formula & symmetry & experimental value & method & remark & result \\
\hline
aluminum-doped 4H-SiC with a doping concentration of 10^17.8 cm⁻³, annealed at 1200 °C after growth at 2000 °C, an anion share of 0.1 and a hydrogen pressure of 10^−1 bar & - & - & VASP (PBEsol with hybrid band edges) & hydrogen from H2 or its compound with the anion, whichever gives it the lower chemical potential & log10 of the p-type carrier density in 1/cm³ 15.65; acceptor binding energy 0.354 eV; supersaturation expressed as a chemical potential difference -1.36 eV \\
Tm6PtSi2 & P-62m & - & DFT (r2SCAN) & - & D_calc 9.80 g/cm^3; N(EF) 0.734 per eV per atom \\
LiCrCl2F & C2/c & - & r²SCAN+U & - & cell volume per atom 18.2 Å³ per atom \\
PdRuZr2 & Fm-3m, cubic & - & DFT (PBEsol) & - & resistivity ρ at 300 K 32.1 μΩ-cm \\
B4 zinc oxide & - & band gap 3.4 eV & vdW-DF-cx & - & calculated smallest direct gap 0.751 eV \\
Hg3CrSe2F6 & P-3m1 & - & r²SCAN+U+rVV10 & - & D_calc 6.97 g/cm^3; decomposition energy (negative if stable) 82 meV/atom \\
CsVMoO6 & Ima2 & - & DFT (r2SCAN) & - & calculated lowest direct bandgap 2.60 eV \\
Br3Cl3NbRb & R3, rhombohedral & - & r²SCAN+rVV10 & - & cell volume per atom 29.4 Å³ per atom \\
CaZn(SCN)4 & C2 & - & DFT (r2SCAN) & - & static dielectric constant κ 5.7 \\
Li5O13Tc3 & P21, monoclinic & - & DFT (r2SCAN) & - & calculated VBM–CBM gap 1.17 eV \\
AuBa & Cmcm, orthorhombic & AuBa (Pnma): volume 32.83 Å³/atom (diffraction) & DFT (r2SCAN) & - & cell volume per atom 33.7 Å³ per atom \\
Mn5Si3-type Si3Zr5 & - & density 5.88 g/cm³ (hexagonal, theoretical density) & DFT (r2SCAN) & - & D_calc 5.82 g/cm^3; decomposition energy (negative if stable) 22 meV/atom; cohesive energy 6.17 eV per atom; N(EF) 0.37 per eV per atom \\